First-principles data

crystal	symmetry	system	measured	method	remark	result
Fe2Co3Ni	P3m1	+1.5% biaxial strain in the (11-20) plane	-	PBE	-	volume per atom 11.5 Å³/atom
Ac2CoMnO6	C2/m	-	-	r2SCAN+U	-	volume per atom 12.3 Å³/atom
Li2CaSiO4	I-42m	-	-	r2SCAN+rVV10	-	ΔHf -2.95 eV/atom
Ti3ZnC	Pm-3m	-	-	r2SCAN	-	ΔHf -0.56 eV/atom
KLiO	P2_13	-	-	r2SCAN+rVV10	-	ΔHf -1.57 eV/atom
RbTlF2	R-3m	-	-	r2SCAN	-	net magnetization 0.00 Bohr magnetons per atom
Hg4SeF6	Fd-3m	-	-	r2SCAN	-	net magnetization 0.00 Bohr magnetons per atom
LaMgAlS4	Ama2	-	-	a hybrid's calculation of manganese's light (HSE06 ΔSCF on r2SCAN+U's structure, scaled to measurement)	-	Eem(Mn²⁺) 1.81 eV
Na3Ni2OsO6	C2/m	-	-	r2SCAN	the magnetic order is undecided	largest atom-resolved magnetic moment 1.58 μ_B; volume magnetization μ0M 0.00 T; E(lowest non-FM order) − E(FM) -45 meV per magnetic atom
TlVTeO5	P1	-	TlVTeO5 (Pna21): density = 6.103 g/cm³ (single crystal, calculated from X-ray cell, X-ray diffraction)	r2SCAN	-	density 4.98 g/cm^3; atomization energy per atom 4.58 eV/atom
Li2SrSn	P6_3mc	-	-	HSE06	-	net magnetization 0.00 Bohr magnetons per atom
fluorite-type PtSn2	Fm-3m	uniaxial strain ε = -3% along [111]	unstrained PtSn2 (Fm-3m): volume = 22.25 Å³/atom (diffraction)	PBEsol	-	volume per atom 22.2 Å³/atom
ZrMoC2	P-6m2	-	-	LDA	-	density of states N(E) averaged over approximately EF ± 0.2 eV 0.197 states/eV per atom; average Fermi velocity 4.423 10⁵ m/s
CaCu5	P6/mmm	-	-	PBEsol	-	density of states N(E) averaged over approximately EF ± 0.2 eV 0.434 states/eV per atom; orientationally averaged unscreened plasma frequency 6.524 eV; intraband plasma frequency ωp (E ∥ ab) 5.682 eV; intraband plasma frequency ωp (E ∥ c) 7.944 eV; product of resistivity and electron mean free path, averaged over directions 9.278 10⁻¹⁶ Ω m²; ab-plane ρ × λ 11.45 10⁻¹⁶ Ω m²
NiMn2FeO6	R3	-	-	r2SCAN	-	largest atom-resolved magnetic moment 3.63 μ_B; volume magnetization μ0M 0.00 T; modulus of the electron spin polarization P(EF) 100 %; E(lowest non-FM order) − E(FM) -134 meV per magnetic atom
Ca3YbS4	Pm-3m	-	-	HSE06	-	calculated Eg^dir 1.44 eV
Cs2SnI6	Fm-3m	-	volume = 43.67 Å³/atom (293 K, diffraction)	PBEsol	-	volume per atom 42.9 Å³/atom
2H-ZnS	-	(0001) plane strained biaxially by +2.25%, remaining dimensions unchanged	-	PBEsol	-	mean nearest-neighbor separation 2.345 Å; shortest Zn–neighbor distance in the first coordination shell 2.345 Å; distance from Zn to its farthest first-shell neighbor 2.355 Å
RuSe2	Pa-3	-	formation enthalpy = -170.55 kJ/mol	r2SCAN+rVV10	-	ΔHf -0.55 eV/atom
Nb2AlC MAX phase	-	-	-	PET-OMat-S (machine-learned potential)	-	volume per atom 14.8 Å³/atom
Ag2PdBr6	C2/m	-	-	HSEsol	-	E_hull (compound itself excluded from the hull) 19 meV atom⁻¹
SrCaAg2I6	R-3	-	-	HSE06	-	calculated Eg^dir 4.14 eV
CdI2	-	sheet	-	LDA	-	ionization potential 6.33 eV
TlBi2CuSe4	R3m	-	-	r2SCAN+rVV10	-	net magnetization 0.00 Bohr magnetons per atom
SrNpF5	Cc	-	-	r2SCAN	-	density 7.26 g/cm^3; atomization energy per atom 5.70 eV/atom
CaNbO3	Pnma	-	-	PBEsol with the coupling to phonons	-	γ 4.93 mJ/(mol K²)
CsFeO2	Fd-3m	-	-	r2SCAN+U+rVV10	-	ΔHf -1.76 eV/atom
KPtBr3	P21/c	Se on Br's site	-	r2SCAN+rVV10	-	defect electron-phonon coupling strength (Huang-Rhys S) 32.9
kesterite Cu2ZnGeSe4	-	-	Cu2ZnGeSe4 (tetragonal): density = 5.48 g/cm³	r2SCAN	-	density 5.54 g/cm^3; E_hull (compound itself excluded from the hull) 3 meV atom⁻¹; atomization energy per atom 3.35 eV/atom
EuRh2Sb	Cmcm	-	-	r2SCAN	-	density 10.02 g/cm^3; E_hull (compound itself excluded from the hull) 156 meV atom⁻¹; atomization energy per atom 4.47 eV/atom; DOS at the Fermi level 0.92 per eV per atom
antiperovskite La3AlN	Pm-3m	on the lattice of La3InN	-	MACE-MPA-0 (machine-learned potential)	-	bulk modulus 56 GPa
Ta2AuN	P-6m2	-	-	phonons alone in PBEsol, at 300 K	-	electronic mean free path ℓ at T = 300 K 10.5 nm